Simulation summary

When monoclinic Ce2LaRb3S6 (C2/m, monoclinic) is calculated with r2SCAN+rVV10, the volume is 29.9 A^3/atom.

When tetragonal magnesium selenate (I-4, tetragonal) ((001) in-plane biaxial strain of +1.5%) is calculated with PBEsol, the volume is 19.0 A^3/atom.

When triclinic C11H10O2 (P-1, triclinic) is calculated with r2SCAN+rVV10, the volume is 8.8 A^3/atom. In experiments on it, the volume is 9.62 Å³/atom (293 K, diffraction).

When orthorhombic Ni2LaCaSi4 (Amm2, orthorhombic) is calculated with r2SCAN+rVV10, the volume is 17.2 A^3/atom.

When cubic perovskite barium zirconate ((110) in-plane biaxial strain of -2%) is calculated with SevenNet-l3i5+D3(BJ) (machine-learned potential), the volume is 14.8 A^3/atom. When unstrained BaZrO3 (Pm-3m) is measured, the volume is 14.73 Å³/atom (diffraction).

We ran rev-vdW-DF2 on Ir2CdAl (P4/mmm) and found that its volume is 15.3 A^3/atom.

We ran r2SCAN+rVV10 on monoclinic SnLiRbO2 (C2/m, monoclinic) and found that its volume is 18.3 A^3/atom.

We ran HSE12 on cubic NiAgV6 (Pm-3, cubic) and found that its volume is 13.1 A^3/atom.

When tetragonal GeSi2 (I-4m2, tetragonal) (-1.2% [001] uniaxial strain) is calculated with LDA, the volume is 20.4 A^3/atom.

When tetragonal ordered Ge0.5Si2.5N4 (I-4, tetragonal) is calculated with PBEsol, the volume is 9.9 A^3/atom.

We ran HSE06 on tetragonal AlFeSc2C (P4/mmm, tetragonal) (at p = 12 GPa) and found that its volume is 13.7 A^3/atom.

We ran PET-OMat-S (machine-learned potential) on tetragonal Co2IrTi3 (P4/mmm, tetragonal) and found that its volume is 13.9 A^3/atom.

When BaCoPuO5 (C2/c) is calculated with r2SCAN+U, the volume is 16.1 A^3/atom.

We ran LDA on PbCdSn2Te4 (P2/m) and found that its volume is 30.0 A^3/atom.

We ran HSE06 on cubic GaCuPdIr (F-43m, cubic) (at p = 10 GPa) and found that its volume is 12.9 A^3/atom.

We ran r2SCAN on orthorhombic Mn2SiB2 (Cmmm, orthorhombic) and found that its volume is 9.1 A^3/atom.

When tetragonal SnHgAg2Te4 (I-4, tetragonal) is calculated with r2SCAN, the volume is 34.0 A^3/atom.

We ran GFN1-xTB (tight binding) on orthorhombic Ga3P2As (Pmm2, orthorhombic) and found that its volume is 23.0 A^3/atom.

When HfAgCuIn (F-43m) is calculated with LDA, the volume is 16.7 A^3/atom.

We ran r2SCAN on rhombohedral Al3CuNb2 (R-3m, rhombohedral) and found that its volume is 15.1 A^3/atom.

When monoclinic Al3InN3As (Pm, monoclinic) (at p = 8 GPa) is calculated with PBEsol, the volume is 13.3 A^3/atom.

When hexagonal ScB3O6 (P6_3/mmc, hexagonal) is calculated with r2SCAN+U, the volume is 13.7 A^3/atom.

We ran r2SCAN+rVV10 on cubic ordered Cs0.25Rb0.75Br (Pm-3m, cubic) and found that its volume is 42.1 A^3/atom.

We ran PET-OMAD-S (machine-learned potential) on orthorhombic In5PAsSb3 (Imm2, orthorhombic) (at p = 1 GPa) and found that its volume is 30.7 A^3/atom.

When orthorhombic Ni3Pd2CoAs3 (Amm2, orthorhombic) is calculated with PET-OMat-S (machine-learned potential), the volume is 13.4 A^3/atom.

We ran r2SCAN on orthorhombic Pu3GaS6 (Cmc2_1, orthorhombic) and found that its volume is 24.3 A^3/atom.

We ran r2SCAN on monoclinic Ga2SrP2 (P2/m, monoclinic) and found that its volume is 22.4 A^3/atom.

When orthorhombic In2Cd2Zn3S8 (F222, orthorhombic) ((001) in-plane biaxial strain of -2.4%) is calculated with HSEsol, the volume is 22.1 A^3/atom.

When orthorhombic BiScO4 (Cmmm, orthorhombic) is calculated with SCAN, the volume is 12.9 A^3/atom.

We ran r2SCAN on tetragonal ordered Cd0.5Hg0.5S (P4/mmm, tetragonal) (superlattice, 1/1 stacking) and found that its volume is 20.8 A^3/atom.

We ran r2SCANh+SOC on triclinic Bi2ZnMg2CaN6 (P1, triclinic) and found that its volume is 15.0 A^3/atom.

When tetragonal Pt5Fe (P4/mmm, tetragonal) is calculated with MACE-MPA-0 (machine-learned potential), the volume is 15.2 A^3/atom.